Computed values

K2PbO3 [Cmc21] | Boltzmann equation in r²SCAN | off-diagonal share of the lattice thermal conductivity at 300 K from r2SCAN Boltzmann transport 14.87 % | κL,max/κL,min at 300 K (r2SCAN, BTE) 2.15 | lattice thermal conductivity along the least conductive direction at 300 K (BTE, r2SCAN) 1.21 W m-1 K-1 | mean fractional phonon linewidth at T = 300 K from r²SCAN Boltzmann transport calculations 4.80 % | lattice thermal conductivity (κxx + κyy + κzz)/3 at 300 K in r2SCAN 1.73 W m-1 K-1
chalcopyrite AgInTe2 | Boltzmann equation in r²SCAN+rVV10 | off-diagonal share of the lattice thermal conductivity at 300 K from r2SCAN Boltzmann transport 5.84 % | κL,max/κL,min at 300 K (r2SCAN, BTE) 1.07 | lattice thermal conductivity along the least conductive direction at 300 K (BTE, r2SCAN) 1.54 W m-1 K-1 | mean fractional phonon linewidth at T = 300 K from r²SCAN Boltzmann transport calculations 5.01 % | mean phonon thermal conductivity κph at 300 K calculated using r2SCAN with van der Waals corrections 1.58 W m-1 K-1; vs observed: thermal conductivity = 0.015 W/(cm K) (chalcopyrite)
ZnGaPS [R3m] | Boltzmann equation in r²SCAN | off-diagonal share of the lattice thermal conductivity at 300 K from r2SCAN Boltzmann transport 0.32 % | κL,max/κL,min at 300 K (r2SCAN, BTE) 1.09 | lattice thermal conductivity along the least conductive direction at 300 K (BTE, r2SCAN) 30.34 W m-1 K-1 | mean fractional phonon linewidth at T = 300 K from r²SCAN Boltzmann transport calculations 1.22 % | lattice thermal conductivity (κxx + κyy + κzz)/3 at 300 K in r2SCAN 31.2 W m-1 K-1
Sr3Sc(BO3)3 [R-3] | Boltzmann equation in r²SCAN | off-diagonal share of the lattice thermal conductivity at 300 K from r2SCAN Boltzmann transport 22.70 % | κL,max/κL,min at 300 K (r2SCAN, BTE) 1.31 | lattice thermal conductivity along the least conductive direction at 300 K (BTE, r2SCAN) 1.78 W m-1 K-1 | mean fractional phonon linewidth at T = 300 K from r²SCAN Boltzmann transport calculations 2.58 % | lattice thermal conductivity (κxx + κyy + κzz)/3 at 300 K in r2SCAN 1.97 W m-1 K-1
Cs2NaVO4 [P21/m] | Boltzmann equation in r²SCAN+rVV10 | off-diagonal share of the lattice thermal conductivity at 300 K from r2SCAN Boltzmann transport 17.34 % | κL,max/κL,min at 300 K (r2SCAN, BTE) 1.24 | lattice thermal conductivity along the least conductive direction at 300 K (BTE, r2SCAN) 0.93 W m-1 K-1 | mean fractional phonon linewidth at T = 300 K from r²SCAN Boltzmann transport calculations 4.97 % | mean phonon thermal conductivity κph at 300 K calculated using r2SCAN with van der Waals corrections 1.05 W m-1 K-1
AgInSnSe4 [I-4] | Boltzmann equation in r²SCAN+rVV10 | off-diagonal share of the lattice thermal conductivity at 300 K from r2SCAN Boltzmann transport 3.42 % | κL,max/κL,min at 300 K (r2SCAN, BTE) 1.36 | lattice thermal conductivity along the least conductive direction at 300 K (BTE, r2SCAN) 1.59 W m-1 K-1 | mean fractional phonon linewidth at T = 300 K from r²SCAN Boltzmann transport calculations 2.19 % | average κL at 300 K (BTE, r2SCAN) 1.78 W m-1 K-1 | direction-averaged lattice thermal conductivity κL for 20 nm grains at 300 K from dispersion-corrected r2SCAN 0.644 W m-1 K-1; vs observed: AgInSnSe4 (alloy, I-42d): thermal conductivity = 0.47 W/(m K) (295 K)
pyrite-type GeN2 | Boltzmann equation in r²SCAN | off-diagonal share of the lattice thermal conductivity at 300 K from r2SCAN Boltzmann transport 0.36 % | κL,max/κL,min at 300 K (r2SCAN, BTE) 1.00 | lattice thermal conductivity along the least conductive direction at 300 K (BTE, r2SCAN) 77.24 W m-1 K-1 | mean fractional phonon linewidth at T = 300 K from r²SCAN Boltzmann transport calculations 0.49 % | lattice thermal conductivity (κxx + κyy + κzz)/3 at 300 K in r2SCAN 77.2 W m-1 K-1
ordered Mg0.5Zn0.5Te [P-4m2] | Boltzmann equation in r²SCAN | off-diagonal share of the lattice thermal conductivity at 300 K from r2SCAN Boltzmann transport 0.00 % | κL,max/κL,min at 300 K (r2SCAN, BTE) 1.18 | lattice thermal conductivity along the least conductive direction at 300 K (BTE, r2SCAN) 10.63 W m-1 K-1 | mean fractional phonon linewidth at T = 300 K from r²SCAN Boltzmann transport calculations 0.80 % | lattice thermal conductivity (κxx + κyy + κzz)/3 at 300 K in r2SCAN 11.9 W m-1 K-1
Ba2In2O5 [Ima2] | Boltzmann equation in r²SCAN | off-diagonal share of the lattice thermal conductivity at 300 K from r2SCAN Boltzmann transport 13.35 % | κL,max/κL,min at 300 K (r2SCAN, BTE) 1.12 | lattice thermal conductivity along the least conductive direction at 300 K (BTE, r2SCAN) 2.63 W m-1 K-1 | mean fractional phonon linewidth at T = 300 K from r²SCAN Boltzmann transport calculations 3.32 % | lattice thermal conductivity (κxx + κyy + κzz)/3 at 300 K in r2SCAN 2.76 W m-1 K-1
TiGeO4 [Cmmm] | Boltzmann equation in r²SCAN | off-diagonal share of the lattice thermal conductivity at 300 K from r2SCAN Boltzmann transport 2.59 % | κL,max/κL,min at 300 K (r2SCAN, BTE) 2.18 | lattice thermal conductivity along the least conductive direction at 300 K (BTE, r2SCAN) 12.61 W m-1 K-1 | mean fractional phonon linewidth at T = 300 K from r²SCAN Boltzmann transport calculations 2.40 % | lattice thermal conductivity (κxx + κyy + κzz)/3 at 300 K in r2SCAN 18.8 W m-1 K-1
Zn2GeSiP4 [I-4] | Boltzmann equation in r²SCAN | off-diagonal share of the lattice thermal conductivity at 300 K from r2SCAN Boltzmann transport 0.29 % | κL,max/κL,min at 300 K (r2SCAN, BTE) 1.03 | lattice thermal conductivity along the least conductive direction at 300 K (BTE, r2SCAN) 30.01 W m-1 K-1 | mean fractional phonon linewidth at T = 300 K from r²SCAN Boltzmann transport calculations 0.75 % | lattice thermal conductivity (κxx + κyy + κzz)/3 at 300 K in r2SCAN 30.7 W m-1 K-1
Ba2ZnGe2O7 [P-421m] | Boltzmann equation in r²SCAN | off-diagonal share of the lattice thermal conductivity at 300 K from r2SCAN Boltzmann transport 13.86 % | κL,max/κL,min at 300 K (r2SCAN, BTE) 1.24 | lattice thermal conductivity along the least conductive direction at 300 K (BTE, r2SCAN) 1.99 W m-1 K-1 | mean phonon Γ/ω (r2SCAN, 300 K) 3.1 % | average κL at 300 K (BTE, r2SCAN) 2.30 W m-1 K-1
Cu2ZnSiSe4 [Pmn21] | Boltzmann equation in r²SCAN | off-diagonal share of the lattice thermal conductivity at 300 K from r2SCAN Boltzmann transport 3.00 % | κL,max/κL,min at 300 K (r2SCAN, BTE) 1.28 | lattice thermal conductivity along the least conductive direction at 300 K (BTE, r2SCAN) 4.22 W m-1 K-1 | mean fractional phonon linewidth at T = 300 K from r²SCAN Boltzmann transport calculations 2.10 % | lattice thermal conductivity (κxx + κyy + κzz)/3 at 300 K in r2SCAN 4.88 W m-1 K-1
Li4WO5 [I4] | Boltzmann equation in r²SCAN | off-diagonal share of the lattice thermal conductivity at 300 K from r2SCAN Boltzmann transport 13.85 % | κL,max/κL,min at 300 K (r2SCAN, BTE) 1.45 | lattice thermal conductivity along the least conductive direction at 300 K (BTE, r2SCAN) 3.57 W m-1 K-1 | mean fractional phonon linewidth at T = 300 K from r²SCAN Boltzmann transport calculations 6.32 % | lattice thermal conductivity (κxx + κyy + κzz)/3 at 300 K in r2SCAN 4.1 W m-1 K-1